DFT-HSE06 run on monoclinic NaK5F6 (C2/m, monoclinic) finished: calculated minimum direct band gap = 8.22 eV, calculated fundamental gap including spin–orbit effects = 8.20 eV
r2SCAN+rVV10 run on tetragonal indium phosphide (InP) (P42/mnm, tetragonal) finished: calculated minimum direct band gap = 1.20 eV [observed: InP (sphalerite, F-43m): band gap 1.35 eV (at Γ)]
DFT-HSE06 run on orthorhombic NaCsSi2O5 (Pna21, orthorhombic) finished: calculated minimum direct band gap = 6.34 eV, calculated fundamental gap including spin–orbit effects = 6.34 eV
DFT-r2SCAN run on triclinic TlSO5H (P1, triclinic) finished: calculated minimum direct band gap = 2.05 eV, calculated fundamental gap including spin–orbit effects = 2.06 eV
DFT-HSE06 run on monoclinic Cd7Na6S10 (Cm, monoclinic) finished: calculated minimum direct band gap = 2.23 eV, calculated fundamental gap including spin–orbit effects = 2.23 eV [observed: Cd7Na6S10 (monoclinic): band gap 2.62 eV (298 K)]
r2SCAN+rVV10 run on NaHgAs (Fddd) finished: calculated minimum direct band gap = 1.46 eV, calculated fundamental gap including spin–orbit effects = 0.95 eV
DFT-HSE06 run on trigonal U2CoO6 (P321, trigonal) finished: calculated minimum direct band gap = 3.62 eV
DFT-HSE06 run on triclinic Nb4KrF22 (P1, triclinic) finished: calculated minimum direct band gap = 5.55 eV
DFT-HSE06 run on orthorhombic germanium monosulfide (GeS) (Cmcm, orthorhombic) finished: calculated minimum direct band gap = 0.71 eV [observed: GeS (Pnma): smallest direct gap 1.7 eV (single crystal, 20 K, photoreflectance)]
DFT-HSE06 run on monoclinic URb2Se3 (C2/m, monoclinic) finished: calculated minimum direct band gap = 2.41 eV
DFT-HSE06 run on monoclinic MgMn3O13P3 (P21/m, monoclinic) finished: calculated minimum direct band gap = 2.93 eV
DFT-HSE06 run on kesterite-type CZTSe finished: calculated minimum direct band gap = 0.78 eV, calculated fundamental gap including spin–orbit effects = 0.70 eV [observed: band gap 1.05 eV (kesterite, 300 K, direct), band gap 1.0 eV (kesterite, approximate value)]
r2SCAN+U run on monoclinic NpCa2K2O6 (C2/m, monoclinic) finished: calculated minimum direct band gap = 3.07 eV, calculated fundamental gap including spin–orbit effects = 2.75 eV
DFT-HSE06 run on monoclinic CoKRbBr4 (P21/m, monoclinic) finished: calculated minimum direct band gap = 4.30 eV
r2SCAN+rVV10 run on Cs2PdBr3Cl (Amm2) finished: calculated minimum direct band gap = 1.67 eV
DFT-HSE06 run on monoclinic magnesium dimolybdate (MgMo2O7) (P21/c, monoclinic) finished: calculated minimum direct band gap = 5.11 eV, calculated fundamental gap including spin–orbit effects = 5.11 eV
HSE06+D3 run on AsP3S6 (P-1) finished: calculated minimum direct band gap = 2.99 eV, calculated fundamental gap including spin–orbit effects = 2.93 eV, ρ = 2.81 g/cm3, E_hull (compound itself excluded from the hull) = 28 meV atom⁻¹
DFT-HSE06 run on orthorhombic CoK3O2 (Pnma, orthorhombic) finished: calculated minimum direct band gap = 2.93 eV
DFT-HSE06 run on orthorhombic In2Ba2Se5 (Pbca, orthorhombic) finished: calculated minimum direct band gap = 2.37 eV
HSE06+D3 run on trigonal manganese bromide (MnBr2) (P-3m1, trigonal) (remark: D3 may have made this false) finished: calculated minimum direct band gap = 4.63 eV [observed: MnBr2 (P-3m1): band gap 5.1 eV (film, 2 layers, 1.7 K, scanning tunnelling spectroscopy)]
CAM-B3LYP run on elpasolite cesium silver bismuth chloride, on the r2SCAN+rVV10 structure finished: calculated minimum direct band gap = 6.55 eV
DFT-HSE06 run on monoclinic Ga7PbO9F7 (P2, monoclinic) finished: calculated minimum direct band gap = 3.30 eV
DFT-HSE06 run on rhombohedral SnK2GeCl6 (R3, rhombohedral) finished: calculated minimum direct band gap = 3.11 eV, calculated fundamental gap including spin–orbit effects = 2.95 eV, calculated smallest direct gap including spin–orbit coupling (SOC) = 2.95 eV
DFT-HSE06 run on triclinic SrAsO3 (P1, triclinic) finished: calculated minimum direct band gap = 5.20 eV, calculated fundamental gap including spin–orbit effects = 4.80 eV
DFT-HSE06 run on orthorhombic WK3F8 (Cmc21, orthorhombic) finished: calculated minimum direct band gap = 2.07 eV
r2SCAN+rVV10 run on cubic potassium bismuthide (Fm-3m, cubic) finished: calculated minimum direct band gap = 0.79 eV
DFT-HSE06 run on tetragonal indium vanadate (InVO4) (I-4, tetragonal) finished: calculated minimum direct band gap = 4.81 eV
DFT-HSE06 run on triclinic Al2KBr8 (P-1, triclinic) finished: calculated minimum direct band gap = 1.65 eV
DFT-r2SCAN run on monoclinic NpRa3O6 (C2/m, monoclinic) finished: calculated minimum direct band gap = 2.29 eV, calculated fundamental gap including spin–orbit effects = 1.93 eV
r2SCAN+U run on monoclinic V3MnO8 (C2, monoclinic) finished: calculated minimum direct band gap = 0.90 eV
DFT-HSE06 run on monoclinic Sn3Ca2O8 (C2/m, monoclinic) finished: calculated minimum direct band gap = 4.60 eV, calculated fundamental gap including spin–orbit effects = 4.33 eV
DFT-HSE06 run on V6O5F19 (P1) finished: calculated minimum direct band gap = 3.58 eV